DFT results

crystal	space group	method	remark	ΔH_f [eV/atom]	lab value
Cs7Fe4Te8	R3m	r2SCAN+rVV10	-	-0.9	-
MgBe2H6	P1	r2SCAN	-	-0.1	-
orthorhombic Na₂LiAuTe₂	Pmc2₁	r2SCAN+rVV10	-	-0.8	-
BaRh2O4	R-3m	r2SCAN	-	-1.5	-
Rb2AsTe3	P-1	r2SCAN+rVV10	-	-0.7	-
trigonal Li₂MgS₂	P3̄m1	r2SCANh	-	-1.6	-
tetragonal TiAg₃	P4/mmm	LAK	doubtful: it includes the strain energy of another functional's geometry	0.2	-
orthorhombic AgS	Cmcm	PBE	-	0.0	-
tetragonal Yb₂CdPb	P4/mmm	BEEF-vdW	-	-0.4	-
hexagonal EuTe	P6₃/mmc	PBE	-	-1.7	EuTe (rock-salt, Fm-3m): formation enthalpy -389.9 kJ/mol (298 K)
beta-brass (CuZn)	Pm3̄m	revTPSS	-	-0.1	formation enthalpy -23.9 kJ/mol
triclinic Li₅Fe₃Si₂O₁₀	P1	r2SCAN+U	-	-2.3	-